crystal  symmetry  case  expt.  method  remark  result
α-zirconium  No. 194  at a pressure of 4.5 GPa  Zr (P63/mmc) at ambient pressure: C13 = 65.3 GPa (single crystal, ultrasonic), Poisson's ratio = 0.33 (298 K, crystal bar), longitudinal speed of sound = 4.65 km/s (polycrystal, 293 K), transverse speed of sound = 2.25 km/s (polycrystal, 293 K); Zr (hcp, P63/mmc) at ambient pressure: C33 = 165.17 GPa (single crystal, 298 K); Zr (hexagonal, P63/mmc) at ambient pressure: C44 = 32 GPa (single crystal, 293 K)  PBEsol  -  elastic constant C13 87.31 GPa; elastic constant C33 192.9 GPa; elastic constant C44 19.69 GPa; VRH Poisson's ratio 0.382; speed of sound (longitudinal, polycrystalline) 4.631 km s⁻¹; polycrystalline transverse sound velocity 2.021 km s⁻¹
HfPt2  No. 62  (210) face  -  r2SCAN  -  E_surf 1.80 J m-2
LaPb3  No. 221  at a pressure of 4 GPa  -  PBEsol  without LO-TO splitting  highest Γ-point phonon frequency 134 cm-1
delafossite YCuO2  R-3m  temperature: 300, grain: 20  -  Boltzmann equation in r2SCAN  -  directionally averaged lattice thermal conductivity κL at 300 K from the r2SCAN phonon BTE 20.07 W m⁻¹ K⁻¹; smallest eigenvalue of the κL tensor at 300 K (r2SCAN-BTE) 18.30 W m⁻¹ K⁻¹; max/min LTC anisotropy at 300 K (DFT-r2SCAN + BTE) 1.29; average frequency-normalised phonon linewidth at 300 K (Boltzmann transport, r2SCAN) 1.8 %; fraction of the phonon thermal conductivity carried by interband tunneling at 300 K (r2SCAN BTE) 1 %; lattice contribution to the thermal conductivity κ_lat (300 K, 20 nm grains, r2SCAN) 5.2 W m⁻¹ K⁻¹
Zr2PTe2  No. 166  -  -  r2SCAN  -  spectral width of the hyperbolic region 0.32 eV; C* 4; CIELAB L* 70; a* -4; b* value 2; smallest principal value of ħω_p 1.51 eV
YTe (yttrium monotelluride)  No. 187  -  -  PBEsol  without LO-TO splitting  highest Γ-point phonon frequency 184 cm-1
TiNb2Ru3  P4/mmm  -  -  MACE-MPA-0 (machine-learned potential)  -  V/N 15.5 Å³/atom
NaLiSe  No. 216  -  -  PBEsol  -  Hill-averaged shear modulus GH 12.80 GPa; E_VRH 33.52 GPa; frequency of the highest optical mode at Γ in the computed cell 334.0 cm-1; enthalpy of mixing ΔH_mix from the Fm-3m end members Li2Se and Na2Se 62.13 meV atom⁻¹; VRH Poisson's ratio 0.309; speed of sound (longitudinal, polycrystalline) 4.123 km s⁻¹
Nb3Co3Sb4  No. 220  -  -  r2SCAN  -  V/N 17.3 Å³/atom
ZrTe2 (zirconium ditelluride)  No. 164  two-dimensional structure, 3 monolayers  -  PBE+D3(BJ)  -  cleavage energy Ecl 0.60 J m-2
YZrO2N  No. 185  -  -  r2SCAN  -  mass per unit volume 5.39 g cm⁻³; formation energy with respect to competing phases -21 meV atom⁻¹; crystal binding energy relative to isolated atoms 7.22 eV/atom
La2NBr3  No. 72  -  -  DD-r2SCANH with spin-orbit coupling  -  computed bandgap 4.92 eV